When an oxygen vacancy in AgTaO<sub>3</sub> in No. 167 is calculated with r2SCAN with HSE06 band edges (remark: further charges may be stable), the (0/2+) thermodynamic transition level above the valence band edge is 2.76 eV and the (0/2+) thermodynamic transition level below the conduction band edge is 0.61 eV.
When In3Te4 in R-3m is calculated with BEEF-vdW, the near-Fermi-level density of states (DOS, window half-width ≈ 0.4 eV) is 0.263 states/eV per atom.
When COSe in No. 160 ((10-10) in-plane biaxial strain of +1.5%) is calculated with SevenNet-l3i5+D3(BJ) (machine-learned potential), the strain energy per atom is 0.449 meV/atom and the direction-averaged in-plane stress σ<sub>ip</sub> (positive for tension) is 0.157 GPa.
When cubic cobalt disilicide (111)/orthorhombic yttrium scandate (110) is calculated with r2SCAN+rVV10 (remark: this method failed a lab check: work of separation), the work of separation per unit area is 1.41 J/m².
We ran r2SCAN+rVV10 on Tl<sub>2</sub>SeS<sub>4</sub> in No. 12 and found that its average volume per atom is 24.8 Å3/atom.
When Ca<sub>3</sub>Mg<sub>3</sub>Ga<sub>8</sub> in No. 71 is calculated with r2SCAN, the ħω_p is 4.15 eV, the v<sub>F</sub>,rms is 6.86 ×10⁵ m/s, the ρλ is 21.5 ×10⁻¹⁶ Ω m², the minimum plasma frequency is 2.93 eV, the max. plasma freq. is 5.06 eV and the ρλ product along the best axis is 16.1 ×10⁻¹⁶ Ω m².
When the β-Al<sub>0.25</sub>In<sub>0.25</sub>Ga<sub>1.5</sub>O<sub>3</sub>–β-Al<sub>1.25</sub>Ga<sub>0.75</sub>O<sub>3</sub> heterointerface (substrate: β-Ga<sub>2</sub>O<sub>3</sub>(010)) is calculated with a dielectric-dependent hybrid + SOC, the CBM of β-Al<sub>1.25</sub>Ga<sub>0.75</sub>O<sub>3</sub> relative to β-Al<sub>0.25</sub>In<sub>0.25</sub>Ga<sub>1.5</sub>O<sub>3</sub> is 1.297 eV, the theoretical bandgap of β-Al<sub>0.25</sub>In<sub>0.25</sub>Ga<sub>1.5</sub>O<sub>3</sub> is 5.016 eV and the theoretical bandgap of β-Al<sub>1.25</sub>Ga<sub>0.75</sub>O<sub>3</sub> is 6.367 eV.
We ran r2SCAN on ZrPt<sub>7</sub>Si<sub>2</sub> in No. 139 and found that its average interband contribution to Im(ε) in the 800–2500 nm range is 23.
When a pair made of magnesium at the copper position and nitrogen at the oxygen position in cuprite Cu<sub>2</sub>O is calculated with HSE06 (remark: Mg_Cu–N_O(0) has rearranged away from the named sites; shallow levels aren't counted), the most negative thermodynamically stable charge state is 0 e.
We ran r2SCAN with HSE06 band edges on fluorine at the oxygen position in Ba<sub>5</sub>SrO<sub>6</sub> in No. 12 (Wyckoff site 8j, x = 0.24, y = 0.34, z = 0.74, optimal growth conditions for forming the defect) (remark: further charges may be stable) and found that its formation energy with the Fermi level at midgap is -1.35 eV.
When dysprosium at the barium position in cubic BaZrO<sub>3</sub> in No. 221 is calculated with r2SCAN with HSE06 band edges (remark: further charges may be stable; 4f levels left out), the (0/1+) thermodynamic transition level above the valence band edge is 4.69 eV and the (0/1+) thermodynamic transition level below the conduction band edge is 0.00 eV.
We ran HSE06 on Cu<sub>4</sub>CdGe<sub>2</sub>S<sub>7</sub> in No. 9 and found that its theoretical minimum vertical gap between the valence and conduction bands is 1.56 eV and its theoretical band gap in the presence of spin-orbit coupling is 1.56 eV.
When Na<sub>3</sub>MnCr<sub>3</sub>Se<sub>8</sub> in No. 166 is calculated with r2SCAN, the magnetization M is 0.80 μB/atom.
When Hf3ZrS8 in R-3m is calculated with r2SCAN + SOC (remark: The undoped crystal's own electrons and holes change the coefficient by 10 μV/K or more up to 10¹⁸ per cm³ at 900 K, and the second set's often at heavier doping and lower temperature too. Those values hang on the gap, and on giving electrons and holes the same relaxation time. r2SCAN usually makes a gap too narrow. HSE06 gives these bands a gap of 1.69 eV), the undoped a-axis Seebeck coefficient at 600 K is -593 uV/K, the undoped a-axis Seebeck coefficient at 900 K is -350 uV/K, the intrinsic Seebeck coefficient along the c axis at 600 K is 388 uV/K and the intrinsic Seebeck coefficient along the c axis at 900 K is 246 uV/K.
We ran r2SCAN on ordered Sc<sub>0.25</sub>In<sub>0.5</sub>Al<sub>0.25</sub>N in No. 166 ((0001) in-plane biaxial strain of +1.2%) and found that its theoretical direct band gap is 2.199 eV.
When Al in No. 189 is calculated with r2SCAN (remark: metallic, and in good metals electrons carry most of the heat), the Pugh's ratio B/G is 4.43, the longitudinal wave speed c<sub>L</sub> is 6.38 km s⁻¹, the transverse sound velocity is 2.66 km s⁻¹, the average elastic wave velocity v<sub>m</sub> is 3.01 km s⁻¹, the Debye characteristic temperature is 353 K and the κ<sub>L</sub>,min is 1.0 W/(m·K). Experimentally, Al (Fm-3m) has a longitudinal speed of sound of 6300 m/s (293 K) and a mean speed of sound of 3.42 km/s (Debye average of CRC Handbook measured speeds). Experimentally, Al (fcc, Fm-3m) has a transverse speed of sound of 3100 m/s (293 K) and a Debye temperature of 390 K (298 K).